First-principles data

Ir4CoAl5 in P4/mmm; SevenNet-0 (machine-learned potential); C44 51.55 GPa; Poisson's ratio (Hill) 0.423; longitudinal wave velocity of the polycrystalline aggregate 4.418 km/s; transverse acoustic velocity vT in polycrystalline form 1.613 km/s; θD from elastic constants 230.2 K
FeIr₆Ga intermetallic in P4/mmm; r2SCAN + SOC; magnetocrystalline anisotropy coefficient -12.6 MJ/m³; magneto-crystalline anisotropy energy E_MCA -8.8 meV per magnetic atom; net spin magnetization 0.36 T
AgYCaTeSe₂ in Cmcm; r2SCAN+rVV10 (remark: elastically unstable); elastic tensor component C44 -3.0 GPa; elastic tensor component C55 22.6 GPa; elastic tensor component C66 26.9 GPa
CoNiGa2 in P4/mmm; r²SCAN; bare intraband plasma frequency ħω_p 6.27 eV; minimum principal-axis bare plasma energy ħω_p,min 5.71 eV; energy of the lowest plasmon mode 18.09 eV; absorptance averaged over the solar spectrum in the opaque limit 45 %; visible transmittance T_vis at a film thickness of 10 nm 38 %; width of the hyperbolic region 0.00 eV
Ca₆TiS₈ (calcium titanium sulfide) in Fm3̄m; r²SCAN; lowest zone-center optical phonon frequency (negative if imaginary) 107.9 cm⁻¹; average κL at 300 K 5.688 W m-1 K-1; mean κ_lat of the monoisotopic crystal at T = 300 K 5.761 W m-1 K-1
U₂AmO₆ (uranium americium oxide) in P2; r2SCAN+U; electron effective mass at 16° from the normal to the ab plane 4.7 m₀; me* along b 9.1 m₀; electron effective mass at 16° from the a axis 14 m₀
NaPd₄As₃ (sodium palladium arsenide) in Imm2; r²SCAN; ħω_p 4.01 eV; square root of the mean-square Fermi velocity 5.07 ×10⁵ m/s; product of electrical resistivity ρ and carrier mean free path λ 16.3 ×10⁻¹⁶ Ω m²; minimum plasma energy ħω_p 3.37 eV; highest plasma frequency ωp in any direction 4.59 eV; resistivity × MFP along the best axis 12.6 ×10⁻¹⁶ Ω m²
Cr₃Rh₄Si (chromium rhodium silicide) in I4/mmm; r²SCAN; ħω_p 3.18 eV; square root of the mean-square Fermi velocity 2.79 ×10⁵ m/s; product of electrical resistivity ρ and carrier mean free path λ 15.5 ×10⁻¹⁶ Ω m²; minimum plasma energy ħω_p 2.58 eV; highest plasma frequency ωp in any direction 3.44 eV; resistivity × MFP along the best axis 13.3 ×10⁻¹⁶ Ω m²
EuGaF₆ (europium gallium fluoride) in Fm3̄m; r²SCAN; total magnetic moment per atom 0.75 μ_B/atom
MgSe (magnesium selenide) in Pmmn; r2SCAN+rVV10; slope of Eg versus pressure 93.9 meV/GPa; calculated band gap volume deformation potential -2.73 eV; calculated dE_g^dir/d ln V -2.73 eV; bulk modulus B 29.0 GPa; vs measured: MgSe (Fm-3m): bulk modulus = 62.8 GPa (powder, energy-dispersive X-ray diffraction under pressure)
CoNi₄Zn₅ intermetallic in P4/mmm; r²SCAN; mean Bader charge on cobalt atoms -0.04 e; mean Bader charge on nickel atoms -0.24 e; mean Bader charge on zinc atoms 0.20 e
Rb₃CeBi₂Te₆ (rubidium cerium bismuth telluride) in C2/m; r2SCAN+rVV10; distance to the convex hull 6 meV/atom; cohesive energy (E_coh) 3.28 eV/atom; ρ 5.63 g cm⁻³; DFT+SOC formation energy -0.987 eV/atom